Q: What does r2SCAN+rVV10 give for barium bismuth tantalate (I4/mmm)?
A: The volume is 13.5 Å³/atom.
Experiment gives it a volume of 14.09 Å³/atom (diffraction).

Q: What does r2SCAN give for Na3Sc2(BO3)3 (R-3c) (remark: has imaginary modes)?
A: The softest phonon mode frequency (negative if unstable) is -45 cm-1, the frequency of the highest phonon mode is 1428 cm-1 and the maximum ω<sub>LO</sub>(Γ) is 1422 cm-1.

Task: estimate the r2SCAN result for AlPtRh<sub>6</sub> (C2/m).
Answer: unscreened plasma energy of the conduction electrons 3.67 eV, minimum unscreened plasma energy over polarizations 3.29 eV, −ε<sub>1</sub>/ε<sub>2</sub> at 633 nm 0.89, solar absorptance of an opaque sample 23 %, fraction of daylight transmitted by a 10-nm-thick film 12 % and hyperbolic bandwidth 0.00 eV

Task: estimate the r2SCAN result for Y<sub>4</sub>GeS<sub>3</sub> (R-3m).
Answer: L* 64, CIE 1976 a* coordinate 3, yellowness (b*) 9 and CIELAB chroma C* 9

Q: What does r2SCAN give for a neutral Ni vacancy in CoPtNi2 (P4/mmm) (32-atom cell)?
A: The electronic DOS in a window of about ±0.4 eV centered on the Fermi energy is 0.896 states/eV per atom, the spin polarisation in the vicinity of the Fermi level is -70.45 %, the net spin magnetisation per cell is 32.13 Bohr magnetons and the largest local spin magnetic moment μ<sub>spin</sub> is 2.212 Bohr magnetons.

Q: What does PBEsol give for Mo substituting for Fe in FeCo2Ga (Fm-3m) (1 in 8)?
A: The energy of substitution is 0.74 eV.

Task: estimate the r2SCAN result for V<sub>5</sub>Sb (Cmmm).
Answer: reflectivity at 450 nm 56 %, reflectivity at 550 nm 51 %, reflectivity at 633 nm 51 % and reflectivity at 650 nm 52 %

Task: estimate the r2SCANh result for ScPaSe4 (R-3m).
Answer: computed bandgap 1.23 eV

Task: estimate the HSE06 result for Au3VS3Se (R3m).
Answer: volume 25.9 Å³/atom

Q: What does r2SCAN give for La2Fe2In (Immm)?
A: The occupation n_5s per In atom is 1.2, the normalized first moment of the occupied In 5s projected density of states about E<sub>F</sub> is -5.89 eV, the occupation n_5p per In atom is 2.5 and the normalized first moment of the occupied In 5p projected density of states about E<sub>F</sub> is -1.92 eV.

Task: estimate the r2SCAN result for FeCo4Ga (C2/m).
Answer: ΔH<sub>f</sub> -0.11 eV per atom

Task: estimate the Boltzmann equation in r2SCAN result for Hf<sub>4</sub>Zn<sub>4</sub>Cd<sub>2</sub>Ba<sub>7</sub>O<sub>21</sub> (Cm).
Answer: coherence fraction κ<sub>C</sub>/(κ<sub>P</sub> + κ<sub>C</sub>) at room temperature from r2SCAN BTE calculations 24.72 %, ratio of κ<sub>L</sub> in the most conductive direction to that in the least conductive at room temperature (Boltzmann transport, r²SCAN) 1.08, lattice thermal conductivity along the least conductive direction at room temperature (BTE, r2SCAN) 1.48 W/mK, r2SCAN average phonon linewidth-to-frequency ratio at room temperature 3.2 % and average lattice thermal conductivity at room temperature from the Boltzmann transport equation with r2SCAN 1.53 W/mK

Task: estimate the r2SCAN+rVV10 result for CsPrTiS4 (P21/m).
Answer: ΔH<sub>f</sub> -1.89 eV per atom

Q: What does r2SCAN give for Hf<sub>8</sub>C<sub>4</sub>N<sub>3</sub> (C2/m)?
A: The ΔH<sub>f</sub> is -1.42 eV per atom.

Q: What does r2SCAN give for FeLi<sub>4</sub>SbPo<sub>2</sub>O<sub>12</sub> (P1)?
A: The average partial charge on lithium by Bader partitioning is 0.90 e, the average partial charge on iron by Bader partitioning is 1.93 e, the average partial charge on antimony by Bader partitioning is 3.09 e, the average partial charge on polonium by Bader partitioning is 2.96 e and the average partial charge on oxygen by Bader partitioning is -1.21 e.

Q: What does r2SCAN+rVV10 give for C<sub>5</sub>H<sub>9</sub>N<sub>2</sub>O<sub>8</sub>Tm (C222<sub>1</sub>)?
A: The effective mass of holes in the c direction is 2.3 m₀, the hole effective mass along the b axis is 14 m₀ and the m*<sub>h</sub>,a is 25 m₀.

Task: estimate the DD-RSH-CAM result for the H interstitial (H<sub>i</sub>) in orthorhombic magnesium silicon nitride.
Answer: transition level ε(+/-) measured from the VBM 4.08 eV and transition level ε(+/-) measured down from the CBM 2.36 eV

Task: estimate the r2SCAN result for anticotunnite dimagnesium germanide (biaxially strained by +0.8% in the (001) plane).
Answer: longest center-to-vertex distance in the Ge coordination polyhedron 3.111 angstrom and ε<sub>⊥</sub> (normal to the (001) plane) -0.337 %

Q: What does r2SCAN give for Cr<sub>4</sub>LaC<sub>4</sub> (I4/m) (remark: metallic, and in good metals electrons carry most of the heat)?
A: The bulk modulus divided by modulus of rigidity is 1.89, the P-wave velocity V<sub>P</sub> is 6.91 km/s, the speed of sound (transverse waves) is 3.84 km/s, the Debye-averaged speed of sound is 4.28 km/s, the Debye temp. is 564 K and the κ<sub>min</sub> is 1.6 W/mK.

Q: What does r2SCAN+rVV10 give for K<sub>2</sub>Sb<sub>2</sub>Se<sub>5</sub> (P-1)?
A: The centroid of the occupied Se 4p PDOS (E<sub>VBM</sub> = 0) is -2.54 eV.

Q: What does r2SCAN give for vanadium aluminium carbide MAX phase (temp. 300 K) (remark: metallic, and in good metals electrons carry most of the heat; the lattice part leaves out scattering by electrons, so may be too high)?
A: The electronic thermal conductivity from the Wiedemann–Franz law at room temperature is 40 W/mK, the κ<sub>L</sub> along a is 110 W/mK, the lattice contribution to the b-axis thermal conductivity is 110 W/mK and the lattice part of the thermal conductivity along c is 38 W/mK.
As measured, V2AlC (P63/mmc) has a thermal conductivity of 48 W/(m K) (298 K) and a thermal conductivity of 19 W/(m K) (298 K, lattice part, Wiedemann-Franz electronic part subtracted).

Task: estimate the r2SCAN result for HfPt2Cu (I4/mmm).
Answer: rigidity modulus 83.3 GPa, elastic modulus (E) 221 GPa, Poisson's ratio 0.33, density 17 g cm⁻³, K 216 GPa and A^U 0.91

Q: What does HSE06 give for a random solid solution of SrGa<sub>0.4</sub>Al<sub>3.6</sub>O<sub>7</sub> (C2/c)?
A: The computed bandgap is 5.40 eV.

Task: estimate the r2SCAN+rVV10 result for LaRbSe<sub>2</sub> (R-3m).
Answer: slope of E<sub>g</sub> versus pressure -45.0 meV/GPa, computed change in band gap per unit volumetric strain 1.63 eV, computed slope of the minimum direct gap vs. ln(V/V<sub>0</sub>) 2.04 eV and K 36.1 GPa